composition & method & cell volume V [Å³] \\
\hline
SrYbSi4N7 (hexagonal nitridosilicate, P63mc, Z = 2, synchrotron powder XRD) & experiment & 302.9 \\
Rb6In2Co2Si9O26 (Aea2, Z = 4, 298 K, diffraction) & experiment & 2708 \\
NiK(PO3)3 (R3, hexagonal axes, 42 atoms per cell) & experiment & 615 \\
ScF3 (P6/mmm, 12 atoms per cell, 305 K, diffraction) & experiment & 212.2 \\
NbH2 (fluorite type, Fm-3m, Z = 4) & experiment & 95.01 \\
Mn3GaC (Pm-3m, 5 atoms per cell, powder, diffraction) & experiment & 59.29 \\
YbMgGa (P-62m, 9 atoms per cell, single crystal, single-crystal X-ray diffraction) & experiment & 214 \\
MgS (Fm-3m, 8 atoms per cell, 298 K, X-ray powder diffraction) & experiment & 140.6 \\
Hf6Al2Pt (P-62m, Z = 1, polycrystal, X-ray powder diffraction) & experiment & 181 \\
LiNi0.5Mn1.5O4 (cation-ordered cubic spinel, P4332, Z = 8, 300 K, powder XRD Rietveld refinement) & experiment & 544.2 \\
Ce2O3 (D5_2 type, trigonal, P-3m1, Z = 1) & experiment & 79.01 \\
ZrPt3 (D0_24, P63/mmc, 16 atoms per cell) & experiment & 252.4 \\